Calculated properties

compound & space group & case & theory & remark & result & lab value \\
\hline
cubic NaF(100) on orthorhombic Ca$_{3}$AsN(100) & - & - & r2SCAN+rVV10 & - & work of separation 0.450 J/m2; minimum interfacial distance 2.28 angstrom; interface dipole potential -0.786 eV & - \\
Fe6Cu2Al & R-3 & double counting: fixed, bands: r2scan, kelvin: 600 & r2SCAN+DMFT at 600 K with a fixed double counting & - & magnetic-ion character at the poorer band edge in DMFT, set to 0 if gapless or if a wide band determines the gap 0.00 %; DMFT lasting moment m averaged over the Fe sites 1.75 μB & - \\
trigonal SbTe$_{2}$(20$\bar{2}$1) slab & P$\bar{3}$m1 & - & r2SCAN+rVV10 & perhaps lowered by a distortion & surface energy per unit area 0.26 J/m2 & - \\
Li2NiMo3N6 & P63/mcm & (0001) surface & r²SCAN & - & surface energy per unit area 1.71 J/m2 & - \\
Ga2Si2O7 & P21/c & O vacancy & r2SCAN, against HSE06's band edges & - & donor level below the CBM 2.66 eV; depth of the defect's deepest level from the nearer band edge 2.66 eV & - \\
monoclinic C$_{14}$H$_{14}$Cl$_{2}$Zr & C2/c & - & r2SCAN+rVV10 & - & splitting of the top two valence bands 0.00 eV & - \\
B2 MnNi & - & - & r²SCAN & - & unscreened Drude plasma energy 6.28 eV; lowest plasmon energy 7.68 eV; quasi-static Q$_{LSPR}$ (−ε$_{1}$/ε$_{2}$) at 633 nm 0.16; solar absorptance at zero transmittance 43 %; light transmittance τ$_{v}$ of a 10 nm layer 35 %; mean imaginary dielectric constant ε₂ due to interband transitions at wavelengths of 800 to 2500 nm 9.1 & - \\
hexagonal GaKSi & P$\bar{6}$m2 & - & r²SCAN & - & modulus of rigidity (G) 27.5 GPa; Young modulus 66.1 GPa; Poisson's ratio ν 0.20; density 2.80 g/cc; bulk modulus of elasticity 32.4 GPa; elastic anisotropy (universal index) 2.3 & - \\
orthorhombic AlHf$_{2}$Sn$_{3}$ & Amm2 & - & r²SCAN & - & theoretical VBM–CBM gap 0.00 eV & - \\
orthorhombic Ba$_{5}$Ir$_{2}$O$_{10}$ & C222$_{1}$ & - & r²SCAN & - & Bader volume averaged over Ba sites 23.4 Å3; Bader volume averaged over Ir sites 11.0 Å3; Bader volume averaged over O sites 13.8 Å3 & - \\
HoBi & Fm-3m & - & HSE & 4f levels left out & theoretical VBM–CBM gap 0.00 eV & band gap 0 eV (metallic, no gap) \\
HfSb & P213 & - & PBEsol + spin-orbit coupling & - & energy of the highest-frequency phonon mode 24 meV & - \\
tetragonal Ca$_{2}$InMg & P4/mmm & - & r²SCAN & metallic, and in good metals electrons carry most of the heat & ratio of bulk modulus to shear modulus 1.37; speed of longitudinal sound waves 4.54 km/s; shear wave velocity 2.76 km/s; average speed of sound 3.05 km/s; Debye temperature 295 K; minimum lattice thermal conductivity 0.59 W/(m·K) & - \\
FeRu5Ga6 & Immm & - & r²SCAN & - & PDOS(E$_{F}$) of iron 3d orbitals per eV per atom of Fe 0.34; PDOS(E$_{F}$) of ruthenium 4d orbitals per eV per atom of Ru 0.45; PDOS(E$_{F}$) of gallium 4s orbitals per eV per atom of Ga 0.008; PDOS(E$_{F}$) of gallium 4p orbitals per eV per atom of Ga 0.094 & - \\
tetragonal Al$_{8}$Fe$_{4}$Yb & I4/mmm & - & r²SCAN & - & imaginary part of the interband dielectric function at 0.5 eV 73; imaginary part of the interband dielectric function at 0.75 eV 38; imaginary part of the interband dielectric function at 1 eV 32; imaginary part of the interband dielectric function at 1.25 eV 29; imaginary part of the interband dielectric function at 1.5 eV 23; imaginary part of the interband dielectric function at 2 eV 15 & - \\
monoclinic BrClGa$_{2}$Te$_{2}$ & Cm & constrained to the Al$_{2}$Te$_{2}$ClBr lattice & vdW-DF-cx & - & conduction-band effective mass 0.39 m0 & - \\